Calculated properties

| Crystal | Space group | Method | Result | observed |
|---|---|---|---|---|
| Pt3Sn2Se6 | P3m1 | DD-r2SCANH with spin-orbit coupling | calculated E<sub>gap</sub> 0.86 eV | - |
| YC7I2 | C2/m | r2SCAN+rVV10 | cell volume per atom 17.3 Å3/atom | - |
| CoOsIr | P-3m1 | PBEsol | cell volume per atom 13.0 Å3/atom | - |
| CuBS2 | P3m1 | HSE06 | calculated E<sub>gap</sub> 0.79 eV | CuBS2 (I-42d): optical gap = 3.61 eV (at an unstated temperature, by diffuse reflectance, on a powder) |